Simulation summary

Task: estimate the r2SCAN+U result for Zn2Ni11O13 (Immm) (remark: without LO-TO splitting).
Answer: highest-frequency Γ mode without LO–TO splitting 571 cm⁻¹

Task: estimate the HSE06 result for AuPd$_2$Pt (P4/mmm) (ε$_{biax}$ = +2% in the (001) plane).
Answer: cell volume per atom 16 Å³ per atom

Q: What does revTPSS give for pyrochlore ytterbium dititanate?
A: The cell volume per atom is 12 Å³ per atom.
As measured, it has a volume of 11.68 Å³/atom (diffraction).

Task: estimate the r2SCAN result for IrNi$_2$Co$_2$ (C2/m).
Answer: theoretical electronic band gap E$_g$ with SOC included 0.00 eV